DFT results

1. cubic LaFeO3 [Pm-3m]: DFT-PBEsol (remark: doubtful) ΔH_f -2.5 eV per atom; vs experiment: LaFeO3 (Pnma): formation enthalpy -1351 kJ/mol (compiled experimental thermochemistry)
2. CsLiAuSb [R3m]: r²SCAN+rVV10 zz component of the Cs electric-field-gradient tensor in its principal axis system -9.47 ×10²¹ V/m², EFG asymmetry (Cs) 0.00, Cs NQCC (absolute value) 0.786 MHz, highest nuclear quadrupole resonance frequency of cesium 0.168 MHz, zz component of the Li electric-field-gradient tensor in its principal axis system 0.25 ×10²¹ V/m², EFG asymmetry (Li) 0.00
3. Ti₂CO [R3m]: DFT-PBEsol (ρλ)_avg over directions 30.96 10⁻¹⁶ Ω m², in-plane ρ_0 × λ (⊥ c) 25.87 10⁻¹⁶ Ω m², product of resistivity and electron mean free path along the c direction 51.04 10⁻¹⁶ Ω m², ν_H 0.240, isotropic aggregate V_P 9.210 km/s, transverse acoustic velocity v_T in polycrystalline form 5.388 km/s
4. Mg3Rh2AuIn3 [P-62m]: DFT-r2SCAN density of states at the Fermi level with spin-orbit coupling 0.42 per eV per atom
5. HgGeF₆ [R-3]: DFT-r2SCAN bulk modulus B_0 28 GPa
6. Mg₂Pb₂PAs₃ [C2]: PET-OMAD-S (machine-learned potential) Debye temperature from elastic wave velocities 197.6 K
7. 2H-WSe₂, Ru atom occupying a W lattice site: DFT-HSE06 emission FWHM at 300 K for electron capture in charge state +1 0.23 eV
8. (10-10)-oriented Ca₂Zn₃Al surface [P6₃/mmc], thickness t = 4.8 Å: DFT-HSE06 calculated E_g 0.0 eV